crystal, space group, case, functional, remark, result, lab value
cubic CoO, Fm-3m, -, "harmonic phonons (r2SCAN+U, with PBEsol+U's Born charges)", -, "lowest optical phonon at Γ (negative if imaginary) by r2SCAN+U 306 cm⁻¹; highest phonon at Γ without the LO shift by r2SCAN+U 371 cm⁻¹; lowest phonon among the waves that double the cell (negative if imaginary) by r2SCAN+U 150 cm⁻¹; most imaginary phonon (negative, or 0 if there is none) by r2SCAN+U 0 cm⁻¹; top of the phonon spectrum by r2SCAN+U 552 cm⁻¹; mean phonon frequency by r2SCAN+U 296 cm⁻¹", "highest zone-centre phonon 363.1 cm⁻¹ (distorted rocksalt, antiferromagnetic, single crystal, 8 K, infrared reflectivity)"
Fr2MgS2, Ibam, -, DD-r2SCANH, -, computed widest gap near the Fermi level 4.274 eV; computed gap between filled and empty levels 4.274 eV, -
Li2Si4O9, Pmc21, (100) surface, band alignment in G0W0 (on r2SCAN's bands), -, surface ionisation energy by G0W0 9.23 eV; surface electron affinity by G0W0 0.11 eV, -
Fe6Cu3PdMn2, P4/mmm, -, PBEsol, doubtful, net moment 0.92 μB/atom, -
triclinic C6H16N2O7P2Zn, P-1, -, r2SCAN+rVV10, -, volume 8.3 Å³/atom, -
trigonal Hf1 N3 Zr2, P-3m1, -, r2SCAN, -, permittivity at 633 nm (ε1) -15; permittivity at 633 nm (ε2) 1.8, -
antiperovskite Mn3RhN, -, -, r2SCAN, -, density 7.73 g/cm³; energy above competing phases -20 meV/atom; cohesive energy 4.50 eV/atom; states at Fermi level 0.39 per eV per atom, -
tetragonal Al1 Ga2 Hf1, P4/mmm, -, "r2SCAN, from the Fermi surface", -, mean plasma frequency 7.60 eV, -
"interfacial gallium impurity on silicon lattice sites, WSi2(110) on Si(111)", -, areal density 1.95 × 10¹⁴ cm⁻², r2SCAN, a nearly equal site gives another shift; an idealized interface; this method failed its lab check, electron barrier 0.57 eV; hole barrier 0.21 eV, -
hexagonal Cr5 N6, P63/mcm, point defect Al_{i}, r2SCAN, -, volume that one added Al atom takes up 11.8 Å³; change of the cell's net moment with one Al atom added 3 μB, -
hexagonal Ca5 Sn3, P63/mcm, -, r2SCAN, -, permittivity at 633 nm (ε1) 4.8; permittivity at 633 nm (ε2) 17, -
orthorhombic Li1 Lu2 O4 Rb1, Cmcm, -, r2SCAN, -, energy of formation -3.06 eV/atom, -
MgB2C2, Pnnm, -, r2SCAN, -, isochoric specific heat at 298 K 0.886 J/(g K), -
monoclinic Au2 Ni2 Se5, P21/c, -, r2SCAN+rVV10, the magnetic order is undecided, largest atomic moment 0.71 μB; magnetisation 0.02 T; size of the spin polarisation at Fermi level 30 %, -
monoclinic Bi1 Hg1 Na3(21-1) surface, P21/m, -, r2SCAN+rVV10, -, surface energy 0.43 J/m2, -
orthorhombic Ca1 Mn1 Se3 Sr1, Pnma, -, r2SCAN+rVV10, -, "electrons per atom (filled shells, Mn 3d) 5.4; band centre from the valence band top (filled shells, Mn 3d) -2.58 eV; electrons per atom (filled shells, Se 4p) 5.3; band centre from the valence band top (filled shells, Se 4p) -2.26 eV", -
Mg4InGa, C2/m, -, r2SCAN, -, "electrons per atom (filled shells, Ga 4p) 3.2; band centre from the Fermi level (filled shells, Ga 4p) -2.76 eV", -
tetragonal Gd1 O1, P4/mmm, -, r2SCAN, -, energy of formation -2.86 eV/atom, -
triclinic C9H11ClN2O, P-1, -, r2SCAN+rVV10, -, elastic constant (C24) -1.9 GPa; elastic constant (C25) -0.3 GPa; elastic constant (C26) 0.0 GPa; elastic constant (C34) 0.9 GPa; elastic constant (C35) 0.8 GPa; elastic constant (C36) 0.2 GPa, -
tetragonal Ge3 Ir4 La2 Nb1, P-4m2, iridium-193 Mössbauer spectra, r2SCAN, -, mean isomer shift against Ir metal 0.36 mm/s, -
triclinic C26H34N4, P-1, pressurized to 2 GPa, rVV10, -, mean electron mass 1.77 m_e, -
hexagonal Cu2 In3 Sc3, P-62m, -, r2SCAN, -, colour CIELAB (L*) 78; colour CIELAB (a*) -2; colour CIELAB (b*) 9; colour CIELAB (C*) 9, -
orthorhombic Au1 Fe3 O1, Cmcm, -, r2SCAN, -, elastic constant (C11) 256 GPa; elastic constant (C12) 113 GPa; elastic constant (C13) 101 GPa; elastic constant (C22) 289 GPa; elastic constant (C23) 119 GPa; elastic constant (C33) 243 GPa, -
tetragonal Ag1 Pd2 Tl1, P4/mmm, -, r2SCAN, -, "electrons per atom (filled shells, Tl 6p) 1.9; band centre from the Fermi level (filled shells, Tl 6p) -3.68 eV", -
P63/mmc Mg (0001) deposited on P63/mmc Re (0001), -, -, r2SCAN+rVV10, -, work of separation 2.74 J/m²; shortest distance across 2.72 Å; contact potential -1.20 eV, -
rhombohedral Ba2 Ni1 Rh1, R3m, -, r2SCAN+rVV10, -, log moment slope with log volume -1.21; hydrostatic bulk modulus 17.7 GPa, -
cubic Hf1 Mn1, Pm-3m, -, PBEsol+DMFT at 600 K with a fixed double counting, -, "magnetic ions' share of the states at the poorer edge of the gap by DMFT, taken as 0 if there is no gap or a wide band sets it 0.00 %; mean lasting moment of the Mn atoms by DMFT 1.16 μB", -
monoclinic O6 Te1 Y2, P21/c, temp. 600 K, r2SCAN, -, frequency below which heat is carried (50%) 55 cm-1; frequency below which heat is carried (90%) 240 cm-1, -
pyrite-type NiSe2, -, -, r2SCAN, -, highest phonon frequency 266 cm-1; mean phonon frequency 162 cm-1; Debye temperature of the mean phonon frequency 310 K; widest phonon gap 40 cm-1; zero point energy 30.1 meV/atom; isochoric specific heat at 298 K 0.327 J/(g K), Debye temperature 297 K (calorimetric)
K3Li2NbF9, P-3m1, -, r2SCAN shifted to the HSE06 gap, -, computed onset above band gap 0.04 eV; onset of direct absorption at 10 per μm 8.20 eV; direct absorption at 589 nm 0.00 per μm; efficiency of an ideal solar cell 0.5 μm thick by direct absorption 2.6 %, -
Mg3Fe2O7, Cmc21, -, r2SCAN+U shifted to the HSE06 gap, -, computed onset above band gap 0.31 eV; onset of direct absorption at 10 per μm 1.91 eV; direct absorption at 589 nm 14 per μm; efficiency of an ideal solar cell 0.5 μm thick by direct absorption 25.9 %, -
monoclinic Fe4 Mn2 O9, C2/c, -, r2SCAN+U, -, computed band gap 0.96 eV, -